crystal, symmetry, case, observed, method, remark, result
In2(N2H6)F8·2H2O, No. 2, -, -, DD-r2SCANH with spin-orbit coupling, -, DD-r²SCANH E_g(min. direct) − E_g(fundamental) 0.06 eV
Ga2Cu2Ni5, No. 12, -, -, r2SCAN, -, reflectance at 450 nm 52 %; reflectance at 550 nm 58 %; reflectance at 633 nm 63 %; reflectance at 650 nm 64 %
spinel Y2CaS4, -, -, -, r2SCAN+SOC, -, energy separation between the VBM and the split-off band 0.088 eV; magnitude of the valence-band spin splitting 0.00 meV; coefficient α of the SOC-induced valence-band spin splitting 0.00 eV Å; spin splitting of the conduction band 0.00 meV; linear spin-splitting coefficient of the conduction band 0.00 eV Å
CoGeRuO6, No. 163, at T = 300 K, -, r2SCAN+U, "metallic, and in good metals electrons carry most of the heat; the lattice part leaves out scattering by electrons, so may be too high", a-axis lattice thermal conductivity 9.5 W m⁻¹ K⁻¹; b-axis lattice thermal conductivity 9.5 W m⁻¹ K⁻¹; c-axis lattice thermal conductivity 6.8 W m⁻¹ K⁻¹
Zn2CaAs2, No. 164, "interstitial zinc (Zn_i), in the growth regime where the defect forms most readily", -, r2SCAN with HSE06 band edges, further charges may be stable, formation energy at the VBM for charge state +2 1.56 eV; formation energy at the VBM for charge state +1 1.75 eV; formation energy at the VBM for charge state 0 2.27 eV
CuMnLa2As2O2, No. 115, -, -, r2SCAN, -, bulk modulus 79 GPa
"CaO(100) (Fm-3m) with a MoB(001) (I4_1/amd) overlayer, fit 2", -, -, -, r2SCAN+rVV10, this method failed a lab check: work of separation, interfacial work of separation 0.758 J/m²
KAcSe2O6, No. 148, -, -, r2SCAN, -, volume 18.4 Å³/atom
Zn3Hg2CdS6, No. 156, -, -, r2SCAN, -, lowest zone-center optical phonon frequency (negative if imaginary) 16.98 cm^-1; κ_ph(300 K) perpendicular to the c axis 1.682 W m⁻¹ K⁻¹
Ca2YW2O8(AsO4), I41/a, -, -, r2SCAN, -, elastic stiffness constant C16 -19.0 GPa
In2Mg3Se6, No. 146, -, -, r2SCAN+rVV10 shifted to the HSE06 gap, -, static refractive index n(0) 2.32; high-frequency dielectric constant 5.38; optical constant n at 589 nm 2.52; static electronic birefringence 0.025; birefringence at 589 nm 0.016; direct-transition absorption onset at α = 1 × 10⁴ cm⁻¹ 2.36 eV
enargite Cu3AsS4, -, -, volume = 18.46 Å³/atom (diffraction), HSE06+D3, -, volume 17.6 Å³/atom
AgLaBaO4, No. 107, -, -, HSE06, -, E_form -1.87 eV atom⁻¹
AlScMgO4, No. 74, -, -, r2SCAN, -, E_hull 78 meV atom⁻¹; cohesive energy 6.31 eV atom⁻¹; calculated density 3.62 g/cm³
Ti2N, No. 162, -, -, rMS-RPBEl, -, density of electronic states g(E) within roughly 0.2 eV on either side of the Fermi level 0.796 states/eV per atom
PdKCsC2, No. 156, -, -, rev-vdW-DF2, -, lowest zone-center optical phonon frequency (negative if imaginary) 36.97 cm^-1